Simulation summary

Ag2Mn3S6 [C2/m] by r²SCAN -> plasma frequency ωp 1.73 eV, RMS Fermi velocity 3.81 ×10⁵ m/s, ρλ 69.9 ×10⁻¹⁶ Ω m², ωp,min 1.37 eV, maximum Drude plasma frequency 2.15 eV, product of bulk resistivity and mean free path (ρ0λ) along the optimal axis 49.7 ×10⁻¹⁶ Ω m²
hexagonal La₂O₃, +2% uniaxial strain along [1-100] by PBEsol -> mean atomic volume 16.1 Å³ per atom; vs expt.: unstrained La2O3 (Ia-3): volume 18.62 Å³/atom (diffraction)
CsVO₂(SO₄) [Pbcm] by r²SCAN -> S–O nearest-neighbor distance 1.44 Å, V–O nearest-neighbor distance 1.58 Å, Cs–O nearest-neighbor distance 3.08 Å
glassy germanium tin indium zinc oxide (Sn/(Ge+Sn+In+Zn) = 0.27, In/(Ge+Sn+In+Zn) = 0.23, Zn/(Ge+Sn+In+Zn) = 0.21) by r2SCAN+rVV10 (remark: a learned potential made the glass) -> ⟨Z*⟩ of Ge 3.48 e, ⟨Z*⟩ of In 3.30 e, ⟨Z*⟩ of O -1.99 e, ⟨Z*⟩ of Sn 4.01 e, ⟨Z*⟩ of Zn 2.22 e
Ca₂(O₂)F₅ [Cmmm] by r2SCAN shifted to the HSE06 gap -> theoretical optical absorption onset relative to Eg 0.05 eV, photon energy at which the direct absorption coefficient reaches 10 μm⁻¹ 1.95 eV
K₃HCl₂ [P3̄m1], on the lattice of Rb3HCl2 by LDA -> mean electronic dielectric constant ε∞ 2.432, long-wavelength refractive index n∞ averaged over polarisation directions 1.560, optical birefringence (extraordinary minus ordinary) -0.007
Ca₂TaN₃ [Cmc2₁], at 600 K by r²SCAN -> median mean free path Λ of thermal energy carriers 39 nm, median speed of heat-carrying phonons 3.3 km/s, median lifetime of the phonons responsible for heat conduction 12 ps
MgAuIn [P-62m] by r²SCAN -> D(EF) 0.30 per eV per atom
AuAsS [Pca21], electrons by HSE06 + SOC -> max. power factor/τ (Seebeck magnitude ≥ 100 μV/K, T = 300 K) 5.1 ×10¹⁰ W/(m K² s), max. power factor/τ (Seebeck magnitude ≥ 100 μV/K, T = 600 K) 20 ×10¹⁰ W/(m K² s)
ScBe₂CN [P3m1] by HSE06 -> theoretical smallest direct gap 2.65 eV
SrS₂ [I4/mcm], selenium-on-sulfur substitution by HSE06 -> acceptor level (−1/0) above Ev 2.06 eV, acceptor level (−1/0) below Ec 0.29 eV, double acceptor level (−2/−1) above Ev 2.25 eV, double acceptor level (−2/−1) below Ec 0.11 eV
CsMnPuS3 [Cmcm] by r2SCAN+rVV10 -> Mn–S nearest-neighbor distance 2.36 Å, Pu–S nearest-neighbor distance 2.79 Å, Cs–S nearest-neighbor distance 3.53 Å
C₂₁H₁₇NO [P2₁] by r2SCAN+rVV10 -> O-site Vzz -13.5 ×10²¹ V/m², (Vxx − Vyy)/Vzz at the O site 0.39, O quadrupolar coupling constant CQ (absolute value) 8.38 MHz, max. NQR freq. (O) 2.45 MHz, N-site Vzz -8.53 ×10²¹ V/m², (Vxx − Vyy)/Vzz at the N site 0.11
Ti2AlB2 [P4/mbm] by r²SCAN -> average net Bader charge per Ti atom 1.36 e, average net Bader charge per Al atom 1.31 e, average net Bader charge per B atom -2.01 e
MgTeO₄ [P2₁/c] by HSEsol -> net magnetization 0.00 Bohr magnetons per atom
CdC₅ONH₅Cl₂ [C2/c], n-type conduction by r2SCAN + SOC -> absolute Seebeck coefficient S(T = 300 K) at doping level N = 1e+18 cm⁻³ -696 μV K⁻¹, absolute Seebeck coefficient S(T = 300 K) at doping level N = 1e+19 cm⁻³ -498 μV K⁻¹, absolute Seebeck coefficient S(T = 300 K) at doping level N = 1e+20 cm⁻³ -300 μV K⁻¹, absolute Seebeck coefficient S(T = 300 K) at doping level N = 1e+21 cm⁻³ -106 μV K⁻¹
CaB2Se6 [Cmce] by r2SCAN+rVV10 -> Pugh's ductility index (B/G) 2.16, longitudinal wave speed cL 3.30 km/s, speed of sound (transverse waves) 1.77 km/s, Debye sound velocity vD 1.97 km/s, Debye characteristic temperature 205 K, minimal lattice thermal conductivity (k_min) 0.46 W/(m K)
Ag5CuF8 [I-4] by r²SCAN -> net magnetization 0.14 Bohr magnetons per atom
CoFe₃Sb₂(PO₄)₆ [R3] by r2SCAN+U -> E_VBM − E_VBM(opposite spin) 0.01 eV, conduction band edge splitting ΔEc between spin channels 1.19 eV
baddeleyite-type TiO2 [P21/c], V on Ti's site by r2SCAN with HSE06 band edges -> no. of unpaired electrons for defect charge +1 0.00, no. of unpaired electrons for defect charge 0 1, no. of unpaired electrons for defect charge -1 2
Dy₄Rh₇Ge₆ [Im3̄m] by r²SCAN -> mean atomic volume 17.1 Å³ per atom
Li₃DyP₂ [P3̄m1] by r²SCAN -> mean atomic volume 16.0 Å³ per atom
Ba₃NbO₆ [P1] by r²SCAN -> elastic constant C24 3.5 GPa, elastic constant C25 3.0 GPa, elastic constant C26 -14.5 GPa, elastic constant C34 5.6 GPa, elastic constant C35 23.2 GPa, elastic constant C36 -2.4 GPa
RaAgTeF [P4/nmm] by r2SCAN+rVV10 shifted to the HSE06 gap -> theoretical optical absorption onset relative to Eg 0.05 eV, photon energy at which the direct absorption coefficient reaches 10 μm⁻¹ 3.29 eV, α at 589 nm (direct transitions only) 0.00 per μm, photovoltaic efficiency limit of a 0.5 μm film from direct optical transitions 16.1 %